Simulation summary

Within r²SCAN, orthorhombic Mg2CoRhAs2 (Ibam) is found to have a B0 of 101 GPa. orthorhombic Ni5In (Cmmm) was studied in r²SCAN, where its B0 equals 181 GPa. Sr2Ni10H (Cmmm) was studied in r²SCAN, where its B0 equals 126 GPa. Within r²SCAN, triclinic CeHf3O8 (P1) is found to have a B0 of 211 GPa. NaAlSbH (P63mc) was studied in GGA-PBEsol, where its B0 equals 29 GPa. Within r²SCAN, tetragonal Ta2WC2 (P4/nmm) is found to have a B0 of 326 GPa. Within GGA-PBEsol, Hg5S4Te (R3m) is found to have a B0 of 54 GPa. Within r²SCAN, trigonal Mo3MnAl2C2 (P3m1) is found to have a B0 of 180 GPa. Within r²SCAN, cubic cobalt(II,III) oxide (Fd-3m) is found to have a B0 of 230 GPa. Experimentally, Co3O4 (Fd-3m) has a bulk modulus of 190 GPa. Within PET-OMAD-S (machine-learned potential), tetragonal GaBP2 (P-4m2) is found to have a B0 of 115 GPa. trigonal In2Al4P5Sb (P3m1) was studied in PET-OMAD-S (machine-learned potential), where its B0 equals 70 GPa. monoclinic NaVSi2O6 (C2/c) was studied in r2SCAN+rVV10, where its B0 equals 127 GPa. Experimentally, it has a bulk modulus of 114.7 GPa (single crystal, single-crystal XRD in diamond-anvil cell to 11 GPa). Within r²SCAN, Ag4Zn2Al5 (C2/m) is found to have a B0 of 94 GPa. tetragonal CdZr3N4 (I4/mmm) was studied in GGA-PBEsol, where its B0 equals 237 GPa. Within PET-OMAD-S (machine-learned potential), trigonal Ta2TiSiC4 (P3m1) is found to have a B0 of 196 GPa. Within r²SCAN, monoclinic TiTa5C4 (C2/m) is found to have a B0 of 264 GPa. Within r2SCAN+rVV10, Zn2SnTe4 (P-42m) is found to have a B0 of 37 GPa. orthorhombic NbNi2B4 (Immm) was studied in r²SCAN, where its B0 equals 277 GPa. orthorhombic LaMg5Ni (Cmcm) was studied in r²SCAN, where its B0 equals 47 GPa. layered lithium cobalt oxide was studied in r2SCAN+D3, where its B0 equals 170 GPa. When it is measured, the bulk modulus is 149 GPa (powder, high-pressure X-ray diffraction). rhombohedral RbEuS2 (R-3m) was studied in r2SCAN+rVV10, where its B0 equals 41 GPa. tetragonal Y2AuZn3Al4 (P-4m2) was studied in r²SCAN, where its B0 equals 91 GPa. Within r²SCAN, monoclinic Hf3Ni3PdAs4 (Pm) is found to have a B0 of 145 GPa. Within MACE-MPA-0 (machine-learned potential), orthorhombic Ag7PdAl (Imm2) is found to have a B0 of 86 GPa. La2CuThO6 (P4/mmm) was studied in r²SCAN, where its B0 equals 154 GPa. rhombohedral ordered Hf0.25Zr0.75Fe2 (R3m) was studied in r²SCAN, where its B0 equals 140 GPa. tetragonal HfRh5P (P4/mmm) was studied in r²SCAN, where its B0 equals 241 GPa. Within PET-OMat-S (machine-learned potential), rhombohedral ordered LaTe0.75S0.25 (R-3m) is found to have a B0 of 58 GPa. Within r2SCAN+U, trirutile V2WO6 is found to have a B0 of 226 GPa. Ba2NiTe3O12 (R-3m) was studied in r2SCAN+U, where its B0 equals 92 GPa. trigonal cobalt thiogallate (P-3m1) was studied in rVV10, where its B0 equals 47 GPa. tetragonal Nb6VFe (I4/mmm) was studied in r²SCAN, where its B0 equals 164 GPa.